1. La5C2Cl9 in #2: r2SCAN meta-GGA theoretical band gap Eg 1.85 eV
2. Ti2NiZn5 intermetallic in #139, (110) in-plane biaxial strain of -1%: r2SCAN meta-GGA theoretical band gap Eg 0.00 eV
3. L10 AuCu in P4/mmm: HISS+SOC theoretical band gap Eg 0.00 eV
4. Al3OF7 in #5: GW (G0W0@r²SCAN) theoretical band gap Eg 10.65 eV
5. Mo4Al3 intermetallic in #139: PBEsol+DMFT theoretical band gap Eg 0.00 eV
6. Ta2BN in #63: r2SCAN meta-GGA theoretical band gap Eg 0.00 eV
7. TiMo4 intermetallic in #12, (010) in-plane biaxial strain of +1%: DFT (PBEsol) theoretical band gap Eg 0.00 eV
8. M-YTaO4 in C2/c, at 3 GPa: DSH theoretical band gap Eg 6.84 eV [measured: YTaO4 (C2/c) at ambient pressure: band gap = 5.0 eV (transmittance)]
9. Mg3VO4 in P2/c: r²SCAN0 theoretical band gap Eg 4.72 eV
10. rubidium magnesium cadmium antimonide (RbMgCd3Sb3) in #25: HSE06 hybrid DFT theoretical band gap Eg 0.49 eV
11. CaO2 in I4/mmm: HSE06 hybrid DFT theoretical band gap Eg 5.04 eV
12. Ti4Ir3PtGe4 in P-43m: MN12-L theoretical band gap Eg 0.00 eV
13. infinite-layer SrCuO2 in #123, uniaxial strain ε = -0.75% along [001]: HSE06 hybrid DFT theoretical band gap Eg 0.00 eV [measured: unstrained SrCuO2 (phase not stated): optical gap = 1.8 eV]
14. Y5PtIn2 intermetallic in #55: r2SCAN meta-GGA theoretical band gap Eg 0.00 eV
15. AuHI in Fmmm: HSE06 hybrid DFT theoretical band gap Eg 2.17 eV
16. LaCrCl2F4 in #139, ↑↓↑↓ spin stacking of (110) planes: HSE06 hybrid DFT theoretical band gap Eg 4.12 eV